calcium tungsten oxide in No. 88 / optB86b-vdW / elastic stiffness coefficient c<sub>33</sub> 130 GPa / elastic stiffness coefficient c<sub>44</sub> 32.3 GPa / elastic stiffness coefficient c<sub>66</sub> 38.7 GPa [experimental value: C33 125 GPa (scheelite, single crystal, 298 K), C44 33.61 GPa (300 K, ultrasound velocities), C66 44.9 GPa (single crystal, 293 K)]
Co4Pd3 in I4/mmm / r2SCAN / bulk modulus 193 GPa
InAlSb2 in R3m, interstitial Al / r²SCAN+rVV10 with HSE06 band edges (remark: further charges may be stable) / trap level E<sub>t</sub> − E<sub>v</sub> (+/0) 1.15 eV / trap depth E<sub>c</sub> − E<sub>t</sub> (+/0) 0.01 eV
cadmium gallate in No. 111 / r2SCAN / electron effective mass m* 0.27 m₀
InVO4 in Cmcm / LAK / ΔH<sub>f</sub> -2.4 eV per atom
Ni4 O5 Zn1 in No. 166 / r²SCAN+U / magnetic moment per atom 0.0 μ_B/atom
O6 Se1 Sr3 in No. 14, p-type carriers / r²SCAN with spin–orbit coupling (remark: The holes are so heavy that they may hop rather than move in bands, which the calculation assumes) / (PF/τ)_max (900 K) 13 ×10¹⁰ W/(m K² s)
Ga1 In1 in No. 123 / PBEsol (remark: doubtful) / ⟨v<sub>F</sub>⟩ 14.82 10⁵ m/s
Zr2Ni3Ir3 in Pmmm / r2SCAN / electric field gradient V<sub>zz</sub> at Zr 2.40 ×10²¹ V/m² / EFG asymmetry parameter η at the Zr site 0.74 / absolute value of the nuclear quadrupole coupling constant of zirconium 10.2 MHz / highest NQR transition frequency for Zr 2.82 MHz
V6FeAl in Pm-3 / r2SCAN (remark: metallic, and in good metals electrons carry most of the heat) / ratio of bulk modulus to shear modulus 1.91 / speed of sound (longitudinal) 6.85 km s⁻¹ / shear sound velocity 3.80 km s⁻¹ / average speed of sound 4.24 km s⁻¹ / T<sub>D</sub> 536 K / κ<sub>ph</sub>,min 1.5 W m-1 K-1
Cu3 Ni2 Pt4 in No. 12 / r2SCAN / C<sub>44</sub> 103 GPa / C<sub>55</sub> 61.4 GPa / C<sub>66</sub> 100 GPa / C<sub>15</sub> 38.0 GPa / C<sub>25</sub> -3.6 GPa / C<sub>35</sub> -16.5 GPa
film of rhombohedral NaLuS<sub>2</sub>(0001) on cubic GaAs(111)B, coincidence cell 3 / r²SCAN+rVV10 with HSE06 band edges / valence band offset of NaLuS<sub>2</sub> with respect to GaAs -1.68 eV / conduction band offset of NaLuS<sub>2</sub> with respect to GaAs 0.262 eV
a-Al<sub>2</sub>O<sub>3</sub>, Yb dopant on an Al site, mean over sites / r2SCAN (remark: the same calculation in HSE06 failed its lab check; a learned potential made the glass) / trap level E<sub>t</sub> − E<sub>v</sub> (+/0) -0.08 eV / trap level E<sub>t</sub> − E<sub>v</sub> (0/-) 3.42 eV
tri-alpha-PbO2-type zinc tantalate / r2SCAN / low-frequency dielectric constant 40 [experimental value: static permittivity 38 (ceramic, microwave frequency)]
B2 Fe1 Nb2 Ru5 in No. 127 / r2SCAN / N(E<sub>F</sub>) 0.43 per eV per atom
H2 O13 Ti6 in No. 12, neutral vacant Ti site (site 3 of 3), 42-atom cell, from the pure elements / SevenNet-l3i5 (machine-learned potential) / formation energy E<sub>f</sub> 12.0 eV
B1 Ba1 Ru2 Sn2 in No. 123 / r2SCAN / V/N 21 Å³/atom
Ba3 Mn2 O5 in No. 71 / r2SCAN / electronic density of states near the Fermi level (within about 0.2 eV) 0.136 states/eV per atom / spin polarisation in the vicinity of the Fermi level 12.00 % / maximum local spin moment 3.502 Bohr magnetons
BiAuTe in P3m1 / r²SCAN+rVV10 / electric field gradient V<sub>zz</sub> at Bi 6.31 ×10²¹ V/m² / EFG asymmetry parameter η at the Bi site 0.00 / absolute value of the nuclear quadrupole coupling constant of bismuth 64.3 MHz / highest NQR transition frequency for Bi 10.7 MHz / electric field gradient V<sub>zz</sub> at Te 8.40 ×10²¹ V/m² / EFG asymmetry parameter η at the Te site 0.00
C1 In1 V2 in No. 166 / r2SCAN / absolute value of the nuclear quadrupole coupling constant of indium 408 MHz / highest NQR transition frequency for In 68.0 MHz / electric field gradient V<sub>zz</sub> at C 0.24 ×10²¹ V/m² / EFG asymmetry parameter η at the C site 0.14
Bi4Se2S in R-3m / HSE06 / calculated fundamental gap including spin–orbit effects 0.00 eV
Nb1 Re1 Ta1 in No. 107 / PBEsol / V/N 16 Å³/atom
Al1 Cr1 Ga2 S6 in No. 15 / r2SCAN / slope of ln(magnetic moment) vs. ln(volume) 0.35 / B 84.5 GPa
Br1 Cl2 Cs2 I1 Pb1 in No. 107 / r²SCAN+rVV10 / calculated minimum vertical gap between the valence and conduction bands 2.80 eV / calculated fundamental gap including spin–orbit effects 1.92 eV